| Formula | Space group | Case | Theory | Volume [Å³/atom] | experiment |
|---|---|---|---|---|---|
| orthorhombic HfO2 | Pbcn, No. 60 | no spin | HSE06 | 12 | HfO2 (P21/c): volume = 11.53 Å³/atom (diffraction) |
| trigonal AuI | P3_221, No. 154 | - | r2SCAN | 36 | AuI (P42/ncm): volume = 32.48 Å³/atom (diffraction) |
| PON | C2 | - | r2SCAN | 10 | - |
| Ti5Mn4Co | P4/mmm | - | r2SCAN | 13 | - |
| tetragonal Pd2AgCu3 | I4/mmm, No. 139 | - | r2SCAN+D3(BJ) | 13 | - |
| rhombohedral NaTl3MnCl6 | R-3c, No. 167 | - | r2SCAN+U+rVV10 | 27 | - |
| orthorhombic NdNiGa4 | Cmcm, No. 63 | - | r2SCAN | 18 | - |
| tetragonal BaNiGa6 | P4/mmm, No. 123 | - | r2SCAN | 19 | - |
| Tc5Ge2As2 | C2/m | - | PBEsol | 16 | - |
| SrCaGe | Pnma | - | r2SCANh | 31 | volume = 30.77 Å³/atom (diffraction) |
| orthorhombic Na2LiGaP2 | Ibam, No. 72 | - | r2SCAN | 19 | - |
| Ca3AuZn3 | C2/m | - | r2SCAN | 24 | - |
| rhombohedral Sc3IrZn8 | R3m, No. 160 | - | r2SCAN | 15 | - |
| monoclinic In2Ga2N3As | Cm, No. 8 | - | PBEsol | 16 | - |
| monoclinic GaAl3N3As | Pm, No. 6 | - | r2SCAN | 13 | - |
| tetragonal NaGaS2 | I-42d, No. 122 | - | PBEsol | 22 | - |
| orthorhombic LaScCo2GeSi | Imm2, No. 44 | - | PBEsol | 18 | - |
| trigonal Ti3NbGe2C2 | P3m1, No. 156 | - | r2SCAN | 14 | - |
| hexagonal MnAl6Si2 | P-62m, No. 189 | - | r2SCAN | 15 | - |
| orthorhombic BaCaRe2O6 | Pmc2_1, No. 26 | - | HSE06 | 13 | - |
| tetragonal LaRh2GaGe | I4mm, No. 107 | - | HSE06 | 19 | - |
| trigonal MgZn2As2 | P-3m1, No. 164 | - | HSE06 | 19 | - |
| Sr2MgNiIn6 | P-3m1 | - | r2SCAN | 26 | - |
| cubic BeZn3Te4 | P-43m, No. 215 | - | r2SCAN | 27 | - |
| cubic Y6In2N | Fm-3m, No. 225 | - | r2SCAN | 25 | - |
| cubic MgTiRhGa | F-43m, No. 216 | - | r2SCAN | 15 | - |
| tetragonal MgCd2HgTe4 | P-42m, No. 111 | at 4 GPa | HISS | 32 | - |
| Lu3Pt | Pnma | - | r2SCAN | 25 | - |
| rhombohedral Mg3Pb4S7 | R-3m, No. 166 | +1.5% uniaxial strain along [0001] | PET-MAD-S 1.6 (machine-learned potential) | 23 | - |
| rhombohedral ZnHfO3 | R3c, No. 161 | - | PBEsol+U | 11 | - |
| trigonal Rb2LiAlF6 | P-3m1, No. 164 | -2% biaxial strain in the (11-20) plane | HSE06 | 15 | - |
| cubic LiFe3C | Pm-3m, No. 221 | - | SevenNet-0 (machine-learned potential) | 11 | - |